Calculated properties

r2SCAN gives orthorhombic La3AtO7 (Cmcm) a volume of 16 Å³/atom.

vdW-DF3-opt2 gives hexagonal lithium silver telluride (LiAgTe) (P-6m2) a volume of 26 Å³/atom.

r2SCAN gives Fe4Ni7Ir (P-1) a volume of 11 Å³/atom.

r2SCAN gives monoclinic barium tungsten nitride (BaWN3) (P2) a volume of 19 Å³/atom.

r2SCAN predicts that hexagonal ZrPtIn intermetallic (P-62m) has a volume of 20 Å³/atom.

HSE06+D3 gives monoclinic InBrI2 (Cm) a volume of 45 Å³/atom.

r2SCAN predicts that orthorhombic lanthanum gallium telluride (LaGaTe2) (Pmc21) has a volume of 32 Å³/atom.

r2SCAN+rVV10 gives triclinic C10H12Br2CuN4O2 (P-1) a volume of 10 Å³/atom. When C10H12Br2CuN4O2 (P-1) is measured, the volume is 10.84 Å³/atom (123 K, diffraction).

r2SCAN+rVV10 predicts that monoclinic copper magnesium indium telluride (CuMgInTe3) (Cm) has a volume of 31 Å³/atom.

r2SCAN+rVV10 gives triclinic barium bismuth niobium oxide (Ba10Bi7Nb3O30) (P-1) a volume of 16 Å³/atom.

rev-vdW-DF2 gives monoclinic HfTaS2Se2 (P2/m) a volume of 22 Å³/atom.

r2SCAN+rVV10 gives monoclinic potassium neodymium actinium selenide (K3NdAc2Se6) (C2/m) a volume of 33 Å³/atom.

r2SCAN gives orthorhombic ordered Hf0.5Ti0.5NbSi2 (Pmmm) a volume of 16 Å³/atom.

rVV10 predicts that trigonal ZrSSe (P3m1) has a volume of 25 Å³/atom.

SevenNet-0 (machine-learned potential) predicts that orthorhombic barium vanadium sulfide has a volume of 22 Å³/atom. Measurements on it find a volume of 21.73 Å³/atom (diffraction).

HSE06+D3(BJ) gives monoclinic C10H6B2F4N4 (C2/m) (at 6 GPa) a volume of 9 Å³/atom. As measured, C10H6B2F4N4 (C2/m) at ambient pressure has a volume of 11.02 Å³/atom (295 K, diffraction).

r2SCAN predicts that cubic scandium aluminum oxide (Sc3AlO) (Pm-3m) has a volume of 17 Å³/atom.

r2SCAN predicts that Ca9C2Sb2Te (P-3m1) has a volume of 27 Å³/atom.

LDA predicts that Pb2Ge3C (Cm) (at 6 GPa) has a volume of 21 Å³/atom.

vdW-DF2 gives Zr2V2C3N (R-3m) a volume of 11 Å³/atom.

r2SCAN predicts that CdZn2Sb3 (P21/c) has a volume of 27 Å³/atom.

r2SCAN gives CrRhPt2 (I-4m2) a volume of 14 Å³/atom.

HSE06 gives cubic chromium iridium nitride (Cr3IrN) (Pm-3m) a volume of 11 Å³/atom.

r2SCAN predicts that Ca2SnPF3 (P-3m1) has a volume of 18 Å³/atom.

WC predicts that monoclinic K2H2S (C2/c) has a volume of 20 Å³/atom.

r2SCAN+rVV10 predicts that monoclinic potassium barium tungsten oxide (KBaW3O10) (C2/m) (no spin) has a volume of 13 Å³/atom.

r2SCAN+U gives monoclinic sodium chromium vanadium oxide (NaCrVO5) (C2/c) a volume of 12 Å³/atom.

r2SCAN predicts that a randomly substituted solid solution of V1.5Mo1.5Si (Pm-3n) has a volume of 14 Å³/atom.

PET-OMat-S (machine-learned potential) gives Mo2IrPt5 (Amm2) a volume of 15 Å³/atom.

r2SCAN gives tetragonal ScCu5Al2 intermetallic (P4/mmm) a volume of 14 Å³/atom.

r2SCAN+SOC predicts that Hf5BN4 (I4/m) (at 6 GPa) has a volume of 12 Å³/atom.

SOGGA predicts that t-lanthanum vanadate (+2% uniaxial strain along [100]) has a volume of 15 Å³/atom. In experiments on unstrained LaVO4 (P21/c), the volume is 13.91 Å³/atom (diffraction).